Calculated properties

| formula | symmetry | functional | remark | ΔE_f [eV atom⁻¹] | measured |
|---|---|---|---|---|---|
| AlBNP | P3m1, trigonal | r²SCAN | doubtful: it includes the strain energy of another functional's geometry | -0.4 | - |
| Np2PaNa2Se6 | C2/m, monoclinic | r2SCAN+rVV10 | - | -1.7 | - |
| ScCo2In | Fm-3m | optB86b-vdW | - | -0.3 | - |
| Bi2InAu2 | P63/mmc, hexagonal | PET-OMat-S (machine-learned potential) | - | -0.1 | - |
| CrMoW | I4mm, tetragonal | r²SCAN | - | 0.2 | - |
| NiCeBC | P4/nmm, tetragonal | r²SCAN | - | -0.5 | - |
| C13H10FNO | P-1, triclinic | r2SCAN+rVV10 | - | -0.2 | - |
| Sr2TiRh4As3 | P-4m2 | r²SCAN | - | -0.9 | - |
| Cd2Mg3Se5 | I-4m2, tetragonal | vdW-DF-cx | - | -1.0 | - |
| PtCe | Cmcm, orthorhombic | BEEF-vdW, with its ensemble's spread | - | -1.1 | formation enthalpy -207.6 kJ/mol (298 K, high temperature calorimetry) |
| InAgAuY | F-43m, cubic | PBEsol | - | -0.6 | - |
| Au12Pd3V | P4/mmm, tetragonal | r²SCAN | - | -0.1 | - |
| CuAl2-type dimanganese boride | - | PBE+D3 | - | -0.5 | formation enthalpy -91.6 kJ/mol, or -0.316 eV/atom (tetragonal, 298 K) |
| K2NbVS4 | P-6m2 | r²SCAN | - | -1.3 | - |
| SnHf2 | I4/mmm, tetragonal | PBEsol | - | -0.4 | - |
| Ga26SbN27 | Fm-3m, cubic | r2SCANh | - | -0.1 | - |
| Ru2ZnGa | I4/mmm | PET-OMat-S (machine-learned potential) | - | 0.0 | - |
| Sn2MgNa2Se6 | C2/m, monoclinic | r2SCAN+rVV10 | - | -0.9 | - |
| InSeCl7 | P1, triclinic | SG4 | doubtful: it includes the strain energy of another functional's geometry | -0.6 | - |
| Na3CuTa4O12 | P42/nmc | r²SCAN | - | -2.7 | - |
| Sc5Pb3 | P63/mcm | optB86b-vdW | - | -0.5 | formation enthalpy -490.4 kJ/mol (high-temperature direct synthesis calorimetry) |
| TiHfO2 | Imm2, orthorhombic | r2SCAN+U | - | -2.5 | - |
| GaNiCo2 | P4/mmm, tetragonal | HSE06 | - | -0.3 | - |
| BaCeCl4 | C2/c | r2SCAN+U | - | -2.7 | - |